DFT results

r²SCAN+rVV10 gives C20H10Br2N2 [C2/c, no. 15] a shortest C–H bond length of 1.08 Å, a shortest C–N bond length of 1.32 Å, a shortest C–C distance of 1.37 Å and a shortest C–Br bond length of 1.89 Å.

r2SCAN gives La3Rh4Bi2Sb2 [P-3m1, no. 164] an absorptive part of the interband relative permittivity at 0.5 eV of 30, an absorptive part of the interband relative permittivity at 0.75 eV of 37, an absorptive part of the interband relative permittivity at 1 eV of 27, an absorptive part of the interband relative permittivity at 1.25 eV of 26, an absorptive part of the interband relative permittivity at 1.5 eV of 20 and an absorptive part of the interband relative permittivity at 2 eV of 15.

r2SCAN predicts that hafnium metal [P63/mmc, no. 194] has an rms thermal displacement of Hf atoms parallel to c at 298 K of 0.080 Å and a u_rms,⊥c(Hf, 298 K) of 0.080 Å.

r2SCAN predicts that MgZr4N5 [I4/m] has an E_f of -1.83 eV/atom.

r²SCAN + SOC predicts that mobile electrons in Bi2Si2O7 [C2/m, no. 12] has a thermopower at 900 K for a doping level of 1e+18 cm⁻³ of -620 uV/K, a thermopower at 900 K for a doping level of 1e+19 cm⁻³ of -422 uV/K, a thermopower at 900 K for a doping level of 1e+20 cm⁻³ of -231 uV/K and a thermopower at 900 K for a doping level of 1e+21 cm⁻³ of -81 uV/K.

LC-ωPBE predicts that PbSnO3 [P4/mbm] has a calculated electronic band gap of 8.06 eV. As measured, PbSnO3 (Fd-3m) has a band gap of 2.8 eV (powder, UV-vis diffuse reflectance).

r2SCAN predicts that ZnGaON [Pmc21] (at 600 K) has a cubic-to-harmonic force ratio in percent at classical thermal displacements of 25, a % of heat-carrying phonon scattering from 4ph processes of 14 and a tunnelling contribution as a percentage of thermal conductivity of 2.

r²SCAN+U gives CoIn2SnO6 [R3, no. 146] (at T = 600 K) a cubic-to-harmonic force ratio in percent at classical thermal displacements of 21, a % of heat-carrying phonon scattering from 4ph processes of 8 and a tunnelling contribution as a percentage of thermal conductivity of 10.

r²SCAN + SOC gives Ta2MnFeIr2Zn2 [P-4m2, no. 115] a m_orb(Ta) for M ∥ c of 0.000 μB and a Fe orbital moment for magnetization along the a axis of 0.064 μB.

r2SCAN predicts that the RuRh4Al5(100) surface [P4/mmm, no. 123] (Al (out of 5 Al) termination above RuRh4) has a vacuum work function of 4.22 eV.

r²SCAN + SOC gives CaCd2Sb2 [P-3m1, no. 164] (remark: The undoped crystal's own electrons and holes change the coefficient by 10 μV/K or more up to 10¹⁸ per cm³ at 600 K and up to 10¹⁹ at 900 K, and the second set's often at heavier doping and lower temperature too. Those values, of which some even have their sign reversed, hang on the gap, and on giving electrons and holes the same relaxation time. r2SCAN usually makes a gap too narrow. HSE06 gives these bands a gap of 0.56 eV) a ratio of a-axis electrical conductivity to relaxation time at 300 K without doping of 0.0016 ×10¹⁸ per Ω m s, a ratio of a-axis electrical conductivity to relaxation time at 600 K without doping of 0.15 ×10¹⁸ per Ω m s, a ratio of a-axis electrical conductivity to relaxation time at 900 K without doping of 0.99 ×10¹⁸ per Ω m s, an undoped electrical conductivity over relaxation time along the c axis at 300 K of 0.00032 ×10¹⁸ per Ω m s, an undoped electrical conductivity over relaxation time along the c axis at 600 K of 0.050 ×10¹⁸ per Ω m s and an undoped electrical conductivity over relaxation time along the c axis at 900 K of 0.41 ×10¹⁸ per Ω m s.

r²SCAN+rVV10 gives Sr2La4Bi3O2 [I4/mmm, no. 139] a total DOS at the Fermi energy calculated with SOC of 0.30 per eV per atom.

LDA predicts that Cu3AlS4 [I-42m, no. 121] (+1.5% axial strain in the [001] direction) has a D(E) averaged from about 0.2 eV below to about 0.2 eV above EF of 0.679 states/eV per atom.

B3LYP predicts that NaAl(CN2)2 [Pbcn, no. 60] has a calculated electronic band gap of 5.33 eV.

HSE06 gives C on N's site in Mg3WN4 [Pmn21] (site 4b at 0.23 0.68 0.6) a donor level (+1/0) above Ev of 0.90 eV, a donor level (+1/0) below Ec of 3.93 eV, an acceptor level (0/−1) above Ev of 1.68 eV and an acceptor level (0/−1) below Ec of 3.14 eV.

r²SCAN+rVV10 predicts that rhombohedral Ge4As2Te7(0001) grown on rhombohedral Bi2Se3(0001) has a work per unit area to separate the interface into two free surfaces of 0.327 J m-2, a shortest nearest-neighbour distance across the interface of 3.74 Å and an interface dipole (ID) of -0.203 eV.